CmPO4 in P21/c, No. 14 / r2SCAN / largest on-site spin moment (sphere-integrated): 6.52 μ_B / energy difference E_non-AM − EAM between the most stable non-altermagnetic and altermagnetic orders: -0.3 meV per magnetic atom
TiV6Fe2 in C2/m / r2SCAN / largest on-site spin moment (sphere-integrated): 1.38 μ_B
Zn2FeWO6 in P1 / r2SCAN+U / largest on-site spin moment (sphere-integrated): 3.41 μ_B
Mn2Ni3Pt2 in C2/m, No. 12 / r2SCAN / largest on-site spin moment (sphere-integrated): 3.79 μ_B
Ba2Ir7O18 in P-1 / r2SCAN / largest on-site spin moment (sphere-integrated): 0.32 μ_B
Y2Sc5 in C2/m / r2SCAN / largest on-site spin moment (sphere-integrated): 0.69 μ_B
AmO6PaRa2 in Fm-3m, No. 225 / r2SCAN / largest on-site spin moment (sphere-integrated): 5.35 μ_B
C2Fe2Na5O14P2 in Pm, No. 6 / r2SCAN+U / largest on-site spin moment (sphere-integrated): 3.98 μ_B
C2Cr2La in I4/mmm, No. 139 / r2SCAN / largest on-site spin moment (sphere-integrated): 1.17 μ_B
Mg14MnO16Zn in Pmmm, No. 47 / r2SCAN+U / largest on-site spin moment (sphere-integrated): 4.14 μ_B
molybdenum pentafluoride in Pbcm, No. 57 / r2SCAN+U+rVV10 / largest on-site spin moment (sphere-integrated): 0.49 μ_B / energy difference E_non-AM − EAM between the most stable non-altermagnetic and altermagnetic orders: -0.1 meV per magnetic atom
Ag2NiSe6Ti2 in P-31m, No. 162 / r2SCAN / largest on-site spin moment (sphere-integrated): 1.26 μ_B
Cl9Cs3NaPu2 in P-3m1, No. 164 / r2SCAN+U / largest on-site spin moment (sphere-integrated): 5.07 μ_B
CuNi6V in P-6m2, No. 187 / r2SCAN / largest on-site spin moment (sphere-integrated): 0.28 μ_B
SnTi5 in Cmmm, No. 65 / r2SCAN / largest on-site spin moment (sphere-integrated): 0.98 μ_B
CoMgSb in R-3m, No. 166 / r2SCAN / largest on-site spin moment (sphere-integrated): 1.12 μ_B
FeLa2Sn4 in Amm2, No. 38 / r2SCAN / largest on-site spin moment (sphere-integrated): 2.65 μ_B
Rb3Ce2YSe6 in C2/m / r2SCAN+rVV10 / largest on-site spin moment (sphere-integrated): 1.02 μ_B
Cl6Co2Cu in C2/c, No. 15 / r2SCAN+U+rVV10 / largest on-site spin moment (sphere-integrated): 2.58 μ_B / energy difference E_non-AM − EAM between the most stable non-altermagnetic and altermagnetic orders: -4.0 meV per magnetic atom
Ba3MnS6U in R-3c, No. 167 / r2SCAN+rVV10 / largest on-site spin moment (sphere-integrated): 4.29 μ_B / energy difference E_non-AM − EAM between the most stable non-altermagnetic and altermagnetic orders: -17 meV per magnetic atom
As4Eu3Pd4 in Pmmm, No. 47 / r2SCAN / largest on-site spin moment (sphere-integrated): 6.76 μ_B
AlMn3Ti2 in P4/mmm, No. 123 / r2SCAN / largest on-site spin moment (sphere-integrated): 3.11 μ_B
MnO4PRb in P21, No. 4 / r2SCAN+U / largest on-site spin moment (sphere-integrated): 4.10 μ_B / avg. spin splitting (VBM − 1 eV to VBM): 0.012 eV / splitting between spin-up and spin-down bands averaged over the bottom 1 eV of empty states: 0.003 eV / energy difference E_non-AM − EAM between the most stable non-altermagnetic and altermagnetic orders: 0.1 meV per magnetic atom [observed: ordered moment 4.21 μB (for Mn, 2 K, neutron powder diffraction)]
FeSnTi in Pnma, No. 62 / r2SCAN / largest on-site spin moment (sphere-integrated): 2.62 μ_B / avg. spin splitting (VBM − 1 eV to VBM): 0.078 eV / splitting between spin-up and spin-down bands averaged over the bottom 1 eV of empty states: 0.048 eV / largest transport spin polarization: 7 % / energy difference E_non-AM − EAM between the most stable non-altermagnetic and altermagnetic orders: 14 meV per magnetic atom
Au2IrTi2 in Cmmm, No. 65 / r2SCAN / largest on-site spin moment (sphere-integrated): 0.51 μ_B
CeMn(AsO4)2 in I-4m2 / r2SCAN+U / largest on-site spin moment (sphere-integrated): 4.39 μ_B
Rh3VZn2 in P4/mmm, No. 123 / r2SCAN / largest on-site spin moment (sphere-integrated): 0.65 μ_B
Ca2Ir3Rh in R-3m, No. 166 / r2SCAN / largest on-site spin moment (sphere-integrated): 0.19 μ_B
AuY3Zn in Cmcm, No. 63 / r2SCAN / largest on-site spin moment (sphere-integrated): 0.25 μ_B
Al2Co3O12Si3 in Ia-3d, No. 230 / r2SCAN+U / largest on-site spin moment (sphere-integrated): 2.68 μ_B / energy difference E_non-AM − EAM between the most stable non-altermagnetic and altermagnetic orders: -1.3 meV per magnetic atom
VWPt14 in P4/mmm / r2SCAN / largest on-site spin moment (sphere-integrated): 1.41 μ_B
FePO4·H2O in C2/c, No. 15 / r2SCAN+U / largest on-site spin moment (sphere-integrated): 3.99 μ_B / energy difference E_non-AM − EAM between the most stable non-altermagnetic and altermagnetic orders: -0.9 meV per magnetic atom